Crystal; Space group; Case; experimental value; Method; Remark; Volume [Å3/atom]
cubic rhodium silicide; P213, no. 198; -; RhSi (P21/c): volume 13.04 Å³/atom (diffraction); TM; -; 12.8
Sr7Zr8Sb(BO3)16; P1; -; -; r2SCAN0; -; 12.1
bct indium; -; [110] axis strained uniaxially by +1.6%; unstrained In (I4/mmm): volume 26.02 Å³/atom (diffraction); PET-OMat-S (machine-learned potential); -; 27.5
tetragonal SbGaO2Se; P4mm, no. 99; -; -; PBEsol+D3(BJ); -; 16.1
monoclinic ZrPb3Na2Te6; C2/m, no. 12; -; -; r2SCAN+rVV10; -; 31.9
hexagonal GaHgLa; P63/mmc, no. 194; -; -; PET-OMat-S (machine-learned potential); -; 25.7
LaGaWO6; Pna21; -; -; DFT-r2SCAN; -; 12.3
MgBe3Se4; P-43m; -; -; DFT-HSE06; -; 19.2
Ba2WO5; Pnma; +2.4% uniaxial strain along [100]; -; CHGNet 0.3.0+D3(BJ) (machine-learned potential); -; 15.8
monoclinic AuAsTe; Cm, no. 8; -; -; r2SCAN+rVV10; -; 24.4
tetragonal Pt2CoSc3; P4/mmm, no. 123; under 8 GPa; -; CHGNet 0.3.0 (machine-learned potential); doubtful: it relaxed to a cell whose proportions differ from the given one's by over 8%; 16.2
orthorhombic lithium tetrabromopalladate(II) (Li2PdBr4); Cmce, no. 64; -; -; r2SCAN+rVV10; -; 22.9